First-principles data

According to HSE06 hybrid DFT, a neutral Te self-interstitial (Te_i) in Hg6MgTe7 (Cm, #8) (42-atom host supercell) has a calculated width of the largest electronic gap close to E_F of 0.291 eV and a calculated HOMO-LUMO gap of 0.291 eV.
According to HSE06 hybrid DFT, HgCd5Mg2Te8 (Cm, #8) has a calculated width of the largest electronic gap close to E_F of 1.670 eV and a calculated HOMO-LUMO gap of 1.670 eV.
According to HSE06 hybrid DFT, neutral Li at an interstitial site (Li_i) in Cd2MgTe3 (P3m1, #156) (36-atom host supercell) has a calculated width of the largest electronic gap close to E_F of 1.685 eV and a calculated HOMO-LUMO gap of 0.000 eV.
According to optPBE-vdW, Au2MgO4 (C2/c, #15) has a calculated width of the largest electronic gap close to E_F of 1.590 eV and a calculated HOMO-LUMO gap of 1.590 eV.
According to DFT-LDA, CaAsSe3 (P1, #1) has a calculated width of the largest electronic gap close to E_F of 1.126 eV and a calculated HOMO-LUMO gap of 1.126 eV.
At the HISS level, a Se substitutional on Be (Se_Be) in wurtzite-derived BeSiN2 (sublattice concentration 1/8) shows a calculated width of the largest electronic gap close to E_F of 3.460 eV and a calculated HOMO-LUMO gap of 3.460 eV.
According to HSE06 hybrid DFT, a P substitutional on O (P_O) (site 3 of 4) in Ti2ZrCaO7 (C2, #5) (sublattice concentration 1/21) has a calculated width of the largest electronic gap close to E_F of 1.868 eV, a calculated HOMO-LUMO gap of 1.868 eV, a net μ_spin per cell of 1 μB and a largest local spin magnetic moment μ_spin of 0.461 μB.
According to DD-RSH-CAM, AgScNa2F6 (R3, #146) has a calculated width of the largest electronic gap close to E_F of 9.142 eV and a calculated HOMO-LUMO gap of 9.142 eV.
According to rMS-RPBEl, a neutral Al-on-W antisite (Al_W) in WMnAl2O8 (Cmmm, #65) (48-atom host supercell) has a calculated width of the largest electronic gap close to E_F of 0.571 eV and a calculated HOMO-LUMO gap of 0.000 eV.
At the HSE06 hybrid DFT level, a neutral Ta-on-Ga antisite (Ta_Ga) in TaGaO4 (Pnc2, #30) (24-atom host supercell) shows a calculated width of the largest electronic gap close to E_F of 3.259 eV and a calculated HOMO-LUMO gap of 1.474 eV. Experimentally, undoped TaGaO4 (P2/c) has a band gap of 4.61 eV (powder, diffuse reflectance).
At the r²SCAN+D3(BJ) level, AlIn6P6As (R3m, #160) shows a calculated width of the largest electronic gap close to E_F of 0.980 eV and a calculated HOMO-LUMO gap of 0.980 eV.
At the HSE06 hybrid DFT level, FeSeS (P213, #198) shows a calculated width of the largest electronic gap close to E_F of 1.903 eV and a calculated HOMO-LUMO gap of 1.903 eV.
At the DFT-LDA level, an In substitutional on Al (In_Al) (site 1 of 2) in AlScN2 (P3m1, #156) (sublattice concentration 1/8) shows a calculated width of the largest electronic gap close to E_F of 3.038 eV and a calculated HOMO-LUMO gap of 3.038 eV.
At the HSE06+D3(BJ) level, an I substitutional on S (I_S) (site 1 of 4) in AsTeS2 (P1, #1) (doped with 12.5% iodine) shows a calculated width of the largest electronic gap close to E_F of 0.208 eV and a calculated HOMO-LUMO gap of 0.000 eV.
According to DSH, a neutral Ge vacancy in SnGeSe3 (P21/c) (40-atom cell) has a calculated width of the largest electronic gap close to E_F of 1.262 eV and a calculated HOMO-LUMO gap of 1.262 eV.
According to HSE06 hybrid DFT, a Hf substitutional on Bi (Hf_Bi) in trirutile-type Bi2MgO6 (sublattice concentration 1/8) has a calculated width of the largest electronic gap close to E_F of 1.372 eV and a calculated HOMO-LUMO gap of 0.000 eV. Experiment gives Bi2MgO6 (P42/mnm) an optical gap of 1.8 eV (at an unstated temperature, on a degenerate n-type polycrystal).
According to r²SCANh, spinel Ni2GeO4 has a calculated width of the largest electronic gap close to E_F of 3.348 eV, a calculated HOMO-LUMO gap of 3.348 eV and a largest local spin magnetic moment μ_spin of 1.703 μB. As measured, it has an ordered moment of 2.2 μB (spinel, for Ni, neutron diffraction).